DFT results

1. CrAsS3 (Pnma): r²SCAN+rVV10 elastic constant C44 23.8 GPa, elastic constant C55 22.5 GPa, elastic constant C66 41.2 GPa
2. Ni2Rh2Zn3 (C2/m): DFT (r2SCAN) elastic constant C44 85.5 GPa, elastic constant C55 47.4 GPa, elastic constant C66 85.4 GPa, elastic constant C15 -49.4 GPa, elastic constant C25 15.6 GPa, elastic constant C35 28.2 GPa
3. BaDy2PdO5 (P4/mbm): DFT (r2SCAN) elastic constant C11 224 GPa, elastic constant C12 124 GPa, elastic constant C13 89.3 GPa, elastic constant C33 302 GPa, elastic constant C44 67.2 GPa, elastic constant C66 84.1 GPa
4. Cs3La(N3)6 (P-1): DFT (r2SCAN) elastic constant C11 33.1 GPa, elastic constant C12 18.5 GPa, elastic constant C13 17.5 GPa, elastic constant C22 34.1 GPa, elastic constant C23 15.9 GPa, elastic constant C33 29.6 GPa
5. Hf3Ti4Sn2 (C2/m): DFT (r2SCAN) elastic constant C11 194 GPa, elastic constant C12 86.2 GPa, elastic constant C13 50.7 GPa, elastic constant C22 150 GPa, elastic constant C23 112 GPa, elastic constant C33 171 GPa
6. Zr2AlSi (P21/m): DFT (r2SCAN) elastic constant C44 134 GPa, elastic constant C55 72.7 GPa, elastic constant C66 73.0 GPa, elastic constant C15 -27.4 GPa, elastic constant C25 16.5 GPa, elastic constant C35 -9.2 GPa
7. CdCN2 (R-3m): DFT (r2SCAN) elastic constant C11 121 GPa, elastic constant C12 61.4 GPa, elastic constant C13 80.7 GPa, elastic constant C33 270 GPa, elastic constant C44 10.2 GPa, elastic constant C14 -0.6 GPa
8. SrNi2Cu (R3m): DFT (r2SCAN) elastic constant C11 183 GPa, elastic constant C12 62.1 GPa, elastic constant C13 23.5 GPa, elastic constant C33 120 GPa, elastic constant C44 13.7 GPa, elastic constant C14 6.1 GPa
9. TaNb10 (C2/m): DFT (r2SCAN) elastic constant C44 16.0 GPa, elastic constant C55 21.4 GPa, elastic constant C66 15.8 GPa, elastic constant C15 -14.8 GPa, elastic constant C25 0.9 GPa, elastic constant C35 14.0 GPa
10. Sr3CaPt2 (C2/m): DFT (r2SCAN) elastic constant C46 -0.4 GPa
11. sudovikovite (platinum diselenide): r²SCAN+rVV10 elastic constant C11 181 GPa, elastic constant C12 57.4 GPa, elastic constant C13 30.4 GPa, elastic constant C33 23.1 GPa, elastic constant C44 26.2 GPa, elastic constant C14 -16.9 GPa [observed: PtSe2 (layered, P-3m1): C33 = 31.8 GPa (film, low-frequency Raman and coherent phonon spectroscopy)]
12. YNiZn4 (P-6m2): DFT (r2SCAN) elastic constant C11 164 GPa, elastic constant C12 72.2 GPa, elastic constant C13 67.8 GPa, elastic constant C33 201 GPa, elastic constant C44 56.1 GPa
13. Mn(SO2)2(AsF6)2 (Fdd2): r²SCAN+U elastic constant C44 7.1 GPa, elastic constant C55 7.0 GPa, elastic constant C66 10.1 GPa
14. Fe2NiB (Pnma): DFT (r2SCAN) elastic constant C44 89.2 GPa, elastic constant C55 98.5 GPa, elastic constant C66 132 GPa
15. CaGa4O7 (Pmn21): DFT (r2SCAN) elastic constant C44 5.8 GPa, elastic constant C55 9.6 GPa, elastic constant C66 8.9 GPa
16. NiIrZn2 (Fm-3m): DFT (r2SCAN) elastic constant C11 243 GPa, elastic constant C12 178 GPa, elastic constant C44 114 GPa
17. BaMgAuZn2 (Imm2): DFT (r2SCAN) elastic constant C44 23.0 GPa, elastic constant C55 24.7 GPa, elastic constant C66 10.9 GPa
18. zirconium tetrachloride (P2/c): r²SCAN+rVV10 elastic constant C46 -2.6 GPa
19. BaNiN3 (C2/m): DFT (r2SCAN) elastic constant C11 83.7 GPa, elastic constant C12 26.8 GPa, elastic constant C13 16.0 GPa, elastic constant C22 43.6 GPa, elastic constant C23 25.4 GPa, elastic constant C33 75.4 GPa
20. La2RhIr3Sn4 (P-4m2): DFT (r2SCAN) elastic constant C11 177 GPa, elastic constant C12 98.0 GPa, elastic constant C13 115 GPa, elastic constant C33 189 GPa, elastic constant C44 34.9 GPa, elastic constant C66 38.6 GPa
21. ZrAs2Te (Pm): r²SCAN+rVV10 (remark: elastically unstable) elastic constant C11 135 GPa, elastic constant C12 49.7 GPa, elastic constant C13 5.6 GPa, elastic constant C22 156 GPa, elastic constant C23 6.3 GPa, elastic constant C33 39.8 GPa
22. VMnCoIr (Pmmm): DFT (r2SCAN) elastic constant C44 66.3 GPa, elastic constant C55 154 GPa, elastic constant C66 145 GPa
23. La8PtAu2 (C2/m): DFT (r2SCAN) elastic constant C46 2.8 GPa
24. SrCa5Zn6 (Cmmm): DFT (r2SCAN) elastic constant C11 72.7 GPa, elastic constant C12 8.5 GPa, elastic constant C13 23.5 GPa, elastic constant C22 71.4 GPa, elastic constant C23 24.7 GPa, elastic constant C33 56.4 GPa
25. LuRhO3 perovskite: DFT (r2SCAN) elastic constant C44 39.8 GPa, elastic constant C55 134 GPa, elastic constant C66 81.2 GPa
26. InTeF (P21/m): r²SCAN+rVV10 elastic constant C11 60.9 GPa, elastic constant C12 29.8 GPa, elastic constant C13 10.8 GPa, elastic constant C22 77.7 GPa, elastic constant C23 8.0 GPa, elastic constant C33 26.2 GPa
27. Mn2V3Sb(PO4)6 (P1): r²SCAN+U elastic constant C24 1.9 GPa, elastic constant C25 8.8 GPa, elastic constant C26 -3.1 GPa, elastic constant C34 -7.1 GPa, elastic constant C35 13.3 GPa, elastic constant C36 7.0 GPa
28. C16H16CoN2O4 (P-1): r²SCAN+rVV10 elastic constant C45 -5.0 GPa, elastic constant C46 -8.4 GPa, elastic constant C56 -2.9 GPa
29. SrAlB3O6F2 (P21/c): DFT (r2SCAN) elastic constant C11 78.5 GPa, elastic constant C12 63.5 GPa, elastic constant C13 41.1 GPa, elastic constant C22 151 GPa, elastic constant C23 45.1 GPa, elastic constant C33 104 GPa
30. Y8CoIr2 (C2/m): DFT (r2SCAN) elastic constant C44 21.8 GPa, elastic constant C55 24.5 GPa, elastic constant C66 17.6 GPa, elastic constant C15 -5.5 GPa, elastic constant C25 1.6 GPa, elastic constant C35 -0.7 GPa
31. Mg3Pd4Ga4 (Immm): DFT (r2SCAN) elastic constant C11 102 GPa, elastic constant C12 79.5 GPa, elastic constant C13 85.4 GPa, elastic constant C22 116 GPa, elastic constant C23 114 GPa, elastic constant C33 136 GPa
32. AgMgGaSe3 (Cm): r²SCAN+rVV10 and r²SCAN elastic constant C46 -6.4 GPa